{"compound": "tetragonal Na₅LuMo₄O₁₆", "space_group": "I4₁/a", "method": "DFT-r2SCAN", "ΔH_f [eV per atom]": -2.41}
{"compound": "α-Sn", "space_group": "Fd-3m", "method": "GFN1-xTB (tight binding)", "volume per atom [Å3/atom]": 34.4, "experimental value": "volume 34.19 Å³/atom (diffraction)"}
{"compound": "orthorhombic SbSeBr", "space_group": "Pnma", "method": "HSE06+D3", "theoretical E_g [eV]": 1.81, "experimental value": "band gap 1.84 eV (SbSI type)"}
{"compound": "cubic LiPtTe", "space_group": "F4̄3m", "method": "r2SCAN with the coupling to phonons", "r2SCAN Sommerfeld coefficient [mJ/(mol K²)]": 5.44}